Simulation summary

amorphous As9S85Se6 by r2SCAN+rVV10 (remark: a learned potential made the glass) => harmonic specific heat at 500 K 0.614 kJ/(kg K), harmonic specific heat at 600 K 0.623 kJ/(kg K)
orthorhombic C8H6CdCl2N4 [Cmcm, No. 63], electron carriers by r2SCAN + SOC => maximum power factor per unit relaxation time (PF/τ) at 300 K 7.4 ×10¹⁰ W/(m K² s), maximum power factor per unit relaxation time (PF/τ) at 600 K 11 ×10¹⁰ W/(m K² s), maximum power factor per unit relaxation time (PF/τ) at 900 K 12 ×10¹⁰ W/(m K² s)
CsCa4Hg2TlC16 [P-3m1] by r2SCAN+rVV10 => density ρ 4.67 g/cm3, E_compound − E_competing phases 48 meV per atom, crystal binding energy relative to isolated atoms 5.86 eV per atom, Fermi-level density of states 0.24 per eV per atom
Ca2Ir3ZnGa4 [P-4m2] by r²SCAN => elastic stiffness constant C11 137 GPa, elastic stiffness constant C12 82.2 GPa, elastic stiffness constant C13 112 GPa, elastic stiffness constant C33 166 GPa, elastic stiffness constant C44 33.1 GPa, elastic stiffness constant C66 27.8 GPa
ZrCrAl6 [P4/mmm] by LDA => formation energy from the elements -0.29 eV per atom
monoclinic Ba3Sr4Mg2 [C2/m, No. 12] by r²SCAN => normalized volume derivative of the magnetic moment, (V/M)(dM/dV) 0.79, hydrostatic bulk modulus 12.1 GPa
L11 PtCu [R-3m, No. 166] by LDA (VWN) => density of electronic states g(E) within roughly 0.2 eV on either side of the Fermi level 0.433 states/eV per atom, avg. Fermi velocity v_F 7.295 10⁵ m/s
orthorhombic ZnCrNiO4 [Imma, No. 74], N incorporated on the O sublattice (next to 1 Cr, 2 Ni and 1 Zn), 1 in 16 by r²SCAN => density of electronic states g(E) within roughly 0.4 eV on either side of the Fermi level 0.319 states/eV per atom, spin polarization near E_F 99.26 %, total spin moment m_s of the cell 15 Bohr magnetons, highest spin moment of any atom 2.348 Bohr magnetons
tetragonal V2In [I4/mmm, No. 139] by r²SCAN => V 3d projected DOS at the Fermi level (states/eV per V atom) 1.49, In 5s projected DOS at the Fermi level (states/eV per In atom) 0.027, In 5p projected DOS at the Fermi level (states/eV per In atom) 0.18
monoclinic C14H20BN [P21/m, No. 11] by r2SCAN+rVV10 => formation energy from the elements -0.11 eV per atom
cubic RuSe2 [Pa-3, No. 205], H interstitial defect, in the growth that favours it most by r2SCAN with HSE06 band edges => formation energy E_f of the defect with charge +1 for a Fermi level at the top of the valence band 0.44 eV, formation energy E_f of the defect with charge 0 for a Fermi level at the top of the valence band 1.69 eV
orthorhombic Ti5P3 [Pnma, No. 62] by r²SCAN => average volume per atom 14.7 A^3/atom
monoclinic Ba3PtGa2 [C2/c, No. 15] by r²SCAN => average Bader charge of Ba 1.10 e, average Bader charge of Pt -1.64 e, average Bader charge of Ga -0.83 e
tetragonal Nb2VSn [P42/mmc, No. 131] by r²SCAN => formation energy from the elements -0.16 eV per atom
tetragonal SrTa3Au [I4mm, No. 107] by r²SCAN => average volume per atom 23.1 A^3/atom
tetragonal La2MoO6 [I41/acd, No. 142] by HSE06 => theoretical VBM–CBM gap 4.27 eV [experimental value: optical gap 3.65 eV (at an unstated temperature, by reflection spectroscopy, on a powder)]
monoclinic Ta2O3(TeO3)2 [P21/c, No. 14] by HSE06 => theoretical min. direct gap 4.74 eV, theoretical fundamental gap including spin–orbit effects 4.61 eV
orthorhombic BaAuSeF [Cmme, No. 67] by r2SCAN shifted to the HSE06 gap => theoretical onset–gap separation (E_onset − E_gap) 0.03 eV, lowest photon energy with direct absorption coefficient α_dir ≥ 10 μm⁻¹ 3.41 eV, linear absorption coefficient (direct transitions, 589 nm) 0.00 per μm, η_max of an ideal 0.5 μm thick solar cell (direct transitions only) 13.4 %
orthorhombic LaGaO3, hole-type charge carriers by HSE06 + SOC => thermoelectric power at 900 K and a carrier density of 1e+18 cm⁻³ 878 μV K⁻¹, thermoelectric power at 900 K and a carrier density of 1e+19 cm⁻³ 680 μV K⁻¹, thermoelectric power at 900 K and a carrier density of 1e+20 cm⁻³ 482 μV K⁻¹, thermoelectric power at 900 K and a carrier density of 1e+21 cm⁻³ 284 μV K⁻¹
tetragonal MgGeP2 [P-4m2, No. 115], at 300 K by r²SCAN => 50% quantile of the κ_L-weighted phonon frequency distribution 71 cm^-1, 90% quantile of the κ_L-weighted phonon frequency distribution 149 cm^-1
V5CP2 [Pbam] by r²SCAN => plasma energy 2.52 eV, RMS Fermi velocity 1.98 ×10⁵ m/s, ρλ 17.1 ×10⁻¹⁶ Ω m², plasma frequency along the direction where it is lowest 2.01 eV, maximum Drude plasma frequency 3.00 eV, electrical resistivity times electron mean free path (ρ·λ) for transport along the best axis 13.0 ×10⁻¹⁶ Ω m²
trigonal Ba3In2Ga2Ge4 [P-3m1, No. 164] by r²SCAN => shortest Ga–Ge bond length 2.59 Å, shortest In–Ge bond length 2.69 Å, shortest Ba–Ge bond length 3.32 Å, shortest Ba–Ga bond length 3.47 Å
monoclinic Pd5Se4 [P21/c, No. 14] by PBEsol => electron-phonon interaction constant λ_el-ph 0.26, relative contribution of the three lowest phonon branches to λ 17 %, superconducting critical temperature T_c 0.00 K, superconducting critical temperature T_c (anisotropic calculation) 0.00 K, γ (with electron-phonon mass enhancement) 10 mJ/(K² mol of formula units), N_↑(E_F) + N_↓(E_F) 0.38 per eV per atom
monoclinic Tl2PaI4Br2 [C2/m, No. 12] by r2SCAN+rVV10 => saturation magnetization 0.033 T
monoclinic Ag5F2 [C2/m, No. 12] by r²SCAN => DOS at the Fermi level 0.16 per eV per atom
tetragonal La2SeO [P4/mmm, No. 123] by LDA => theoretical VBM–CBM gap 0.00 eV
monoclinic ScInGa2N4 [P2/m, No. 10], +2% uniaxial strain along [001] by r²SCAN => theoretical direct gap E_g,dir 1.316 eV
trigonal Pd2AuCoSn4 [P-3m1, No. 164] by PBEsol => average volume per atom 19.5 A^3/atom
monoclinic Ca2LaSbO6 [Pc, No. 7] by r²SCAN => static ε_r 18.2
orthorhombic BaZnS2 [Pnma, No. 62] by HSE06 => electronic part of the relative permittivity (ε_el) 5.06, refractive index 2.25, Δn 0.056, R (below E_g) 0.148, electronic polarizability α_e 13.4 Å³ per formula unit
tetragonal CuAl2O4 [I41/amd, No. 141], at 300 K by r²SCAN => cubic force at classical thermal amplitudes (% of harmonic) 14, percentage contribution of four-phonon processes to the scattering of heat-carrying phonons 10, percentage contribution of tunneling to thermal conductivity 12
monoclinic Cs3Mo2O8H [C2/m, No. 12] by r2SCAN + SOC => spin-splitting energy ΔE (VB) 0.00 meV, α (VB spin splitting) 0.00 eV Å, conduction-electron spin splitting 0.00 meV, spin-splitting strength α in the conduction band 0.00 eV Å